DFT results

V4Co5Sb5 in I-4 / DFT-r2SCAN / effective mass of electrons in the (001) plane 3.7 mₑ / electron effective mass along the c axis 1.1 mₑ
LuIrH3 in Cmcm / DFT-r2SCAN / optical dielectric constant (real part, 633 nm) 6.7 / absorptive part ε2 of the complex permittivity for 633 nm light 2.5
ScPd5P in P4/mmm / DFT-r2SCAN / plasma energy 3.19 eV / vF,rms 4.90 ×10⁵ m/s / resistivity–mean free path product (ρλ) 27.5 ×10⁻¹⁶ Ω m² / smallest principal plasma frequency 3.02 eV / Drude plasma energy (maximum over directions) 3.52 eV / product of resistivity and electron mean free path along the most favourable axis 26.3 ×10⁻¹⁶ Ω m²
monoclinic Y8Bi3Sb3 in C2 / r2SCAN+rVV10 / magnetization 0.16 T / spin polarization at the Fermi level -11 %
hexagonal Ni2SnSb in P-6m2, +1.2% equibiaxial strain in (0001) / DFT-r2SCAN / phonon-limited basal-plane resistivity at 300 K 5.996 uOhm cm / phonon-limited electrical resistivity ρc at 300 K 15.07 uOhm cm / electron-phonon coupling constant λ 0.260 / electron mean free path at 300 K 13.82 nm
hexagonal TaRu7 in P-6m2 / DFT-r2SCAN / vibrational free energy at 50 K 32 meV per atom / vibrational free energy at 100 K 30 meV per atom / vibrational free energy at 200 K 14 meV per atom / vibrational free energy at 298 K -13 meV per atom / vibrational free energy at 600 K -139 meV per atom / vibrational free energy at 1000 K -364 meV per atom
tetragonal Mg30CrVO32 in P4/mmm / DFT-HSE06 / max. abs. magnetic moment per Cr atom (within atomic spheres) 3.12 μ_B / max. abs. magnetic moment per V atom (within atomic spheres) 2.23 μ_B
hexagonal ScFeGe in P-62m, NM calculation / DFT-r2SCAN / density ρ 6.39 g/cm^3 / atomization energy per atom 4.58 eV/atom / total density of states (TDOS) at EF 0.37 per eV per atom
monoclinic Ba2Pd6AuGe in C2/m / DFT-r2SCAN / unscreened Drude plasma frequency ħω_p 3.19 eV / lowest principal unscreened plasma frequency 2.71 eV / solar absorptance αs (opaque) 49 % / T_vis of a 10 nm film 25 % / energy width ΔE of the hyperbolic window 0.00 eV / average interband ε₂ between 800 and 2500 nm 19
tetragonal silver tetrafluoroaurate in I4/mcm / DFT-r2SCAN / EFG asymmetry (Ag) 0.00 / electric field gradient Vzz at F 21.1 ×10²¹ V/m² / EFG asymmetry (F) 0.20
orthorhombic CsRbCaBrI3 in Imm2 / MACE-MPA-0 (machine-learned potential) / formation energy -1.8 eV/atom
rhombohedral SrNi4O8 in R-3m, (01-15) slab, top layer 2 O, then 2 Ni, from the bulk band edges / r2SCAN+U / valence band maximum below the vacuum level 6.6 eV
tetragonal La2CuZn in P4/mmm / DFT-r2SCAN / plasma energy 4.43 eV / vF,rms 4.08 ×10⁵ m/s / resistivity–mean free path product (ρλ) 13.0 ×10⁻¹⁶ Ω m² / smallest principal plasma frequency 4.28 eV / Drude plasma energy (maximum over directions) 4.50 eV / product of resistivity and electron mean free path along the most favourable axis 12.2 ×10⁻¹⁶ Ω m²
orthorhombic Ba2UN3 in Cmme / DFT-HSE06 / max. abs. magnetic moment per U atom (within atomic spheres) 0.28 μ_B
AgGa4AlSe8 in P-42m / SevenNet-l3i5+D3(BJ) (machine-learned potential) / lowest zone-center optical phonon frequency (negative if imaginary) 39.80 cm⁻¹
Sr2EuPaO6 in C2/m / r2SCAN shifted to the HSE06 gap / n(589 nm) for E ⊥ bc 1.88 / refractive index along the b axis at 589 nm 1.91 / index of refraction for c-polarized light (589 nm) 1.93
alpha-Al2O3 in R-3c, interstitial Fe / DFT-HSE06 / trap level Et − Ev (+4/+3) 0.00 eV / trap depth Ec − Et (+4/+3) 8.09 eV / trap level Et − Ev (+3/+2) 1.77 eV / trap depth Ec − Et (+3/+2) 6.33 eV / trap level Et − Ev (+2/+1) 4.64 eV / trap depth Ec − Et (+2/+1) 3.46 eV
HfTi3C2S2 in P3m1 / DFT-r2SCAN / C11 348 GPa / C12 88.6 GPa / C13 103 GPa / C33 371 GPa / C44 158 GPa / C14 -5.0 GPa
monoclinic Ca2MnO3(PO4) in Cm / r2SCAN+U / E_hull 141 meV per atom / density ρ 3.08 g/cm^3
cubic cerium dialuminide in Fd-3m / PBE+D3 / volume 20 Å³/atom [lab value: volume = 21.74 Å³/atom (diffraction)]
tetragonal Mo2Si in I4/mcm, neutral interstitial oxygen (O_{i}), 24 atoms per supercell / DFT-r2SCAN / density of electronic states g(E) within roughly 0.4 eV on either side of the Fermi level 0.610 states/eV per atom
C2/c BiVO4(010) on Pca21 ZrO2(100) / r2SCAN+rVV10 with HSE06 band edges / valence band offset Ev(BiVO4) − Ev(ZrO2) 0.610 eV / conduction band offset Ec(BiVO4) − Ec(ZrO2) -1.75 eV
N in C2221, at 1 GPa / vdW-DF3-opt1 (remark: without LO-TO splitting) / highest phonon wavenumber at q = 0 (without LO–TO splitting) 2372 cm⁻¹ [lab value: N2 (Pa-3) at ambient pressure: highest zone-centre phonon = 2328 cm⁻¹ (Raman)]
YAG, neutral oxygen vacancy defect (VO), garnet, q = 0 / CCSD(T) embedded in RPA+ (remark: this method missed its lab check) / E_f (μ = 1/2 E(O2), free molecule) 7.26 eV
t-ZrO2(100) on top of CaZn2P2(0001) / r2SCAN+rVV10 with HSE06 band edges / valence band offset Ev(ZrO2) − Ev(CaZn2P2) -3.45 eV / conduction band offset Ec(ZrO2) − Ec(CaZn2P2) 0.746 eV
cubic Tl3NbS4 in I-43m / DFT-r2SCAN / lattice parameter a 7.731 angstrom / density ρ 5.996 g/cm^3 / average nearest-neighbour interatomic distance 2.611 angstrom
Au(111) bonded to CaO(001) (rock salt type) / r2SCAN+rVV10 / interfacial separation 2.79 angstrom
LiTiO(PO4) in Pnma / r2SCAN+rVV10 / bulk modulus 118 GPa
L12 CoPt3, tetrahedral magnetic structure / DFT (LDA) / net spin moment 0.0 μB/atom [lab value: Co0.25Pt0.75 (Pm-3m): saturation moment per atom = 0.7 μB]
Cs3PtP2 in C2/c / r2SCAN+rVV10 (remark: elastically unstable) / C46 -3.1 GPa
tetragonal Li2SrBi2 in P4/nmm, (110) slab / r2SCAN+rVV10 / surface energy 0.7 J/m²
Y2Pd4ZnSn3 in P-4m2 / DFT-r2SCAN / volume-specific absorption cross-section σ_abs/V of a small sphere in H₂O (400–700 nm) 26 μm²/μm³ / volume-specific absorption cross-section σ_abs/V of a small sphere in H₂O (700–1350 nm) 6.3 μm²/μm³